Computed values

formula & space group & system & experiment & theory & remark & result \\
\hline
Sr$_{4}$RaSe$_{5}$ & C2/m, no. 12 & - & - & r2SCAN+rVV10 & - & V$_{zz}$ at the Ra nucleus 7.82 ×10²¹ V/m²; η$_{Q}$(Ra) 0.44 \\
BiZnAu & R$\bar{3}$m, no. 166 & - & - & HSE06 hybrid DFT & - & calculated band gap E$_{g}$ 0.00 eV \\
ZrIn$_{2}$F$_{6}$(0 1 0) surface & C2/m, no. 12 & slab thickness = 7.7 Å & - & HSE06 hybrid DFT & - & surface IP 7.27 eV \\
LuCu4In & F-43m & +3.6% biaxial strain in the (001) plane & - & HSE06 hybrid DFT & - & density of electronic states g(E) within roughly 0.2 eV on either side of the Fermi level 0.098 states/eV per atom; strain-induced change in total energy 20.19 meV per atom; mean in-plane normal stress in the tension-positive convention 5.547 GPa \\
Ir$_{5}$Ca$_{2}$B$_{4}$ & Fmmm, no. 69 & - & - & r2SCAN meta-GGA & metallic, and in good metals electrons carry most of the heat & bulk-to-shear modulus ratio 1.86; longitudinal sound velocity 5.42 km s⁻¹; transverse sound velocity 3.04 km s⁻¹; average sound velocity 3.38 km s⁻¹; Debye characteristic temperature 419 K; theoretical minimum κ$_{L}$ 1.1 W/m-K \\
Tl2Sr3Br8 & C2/m & - & - & r2SCAN+rVV10 & - & average volume per atom 39.9 Å3/atom \\
Cu$_{2}$Ni$_{3}$Y & P6/mmm, no. 191 & (0001) plane strained biaxially by -0.75% & - & WC & - & average volume per atom 13.3 Å3/atom \\
MgGeO$_{3}$ & C2/m, no. 12 & - & MgGeO3 (C2/c): volume = 10.88 Å³/atom (293 K, diffraction) & r2SCAN meta-GGA & - & average volume per atom 10.8 Å3/atom \\
BaAlP2O8 & P-3m1 & - & - & r2SCAN meta-GGA & - & cell length a 5.068 Å; unit-cell edge length c 7.290 Å \\
CaRb$_{2}$Cl$_{4}$ & I4/mmm, no. 139 & - & - & DFT (PBEsol) & - & calculated minimum direct band gap 4.989 eV \\
C$_{18}$H$_{6}$Ag$_{2}$N$_{14}$ & P2$_{1}$/c, no. 14 & - & - & r2SCAN+rVV10 & - & hole density-of-states effective mass 11 m₀; effective density of states at the valence band edge at 300 K 8.9e+20 per cm³; energy spacing of the two uppermost valence bands 0.00 eV \\
La$_{21}$Mo$_{8}$C$_{12}$Bi$_{7}$ & Fm$\bar{3}$m, no. 225 & - & - & r2SCAN meta-GGA & - & electronic density of states N(E$_{F}$) with SO coupling 0.61 per eV per atom \\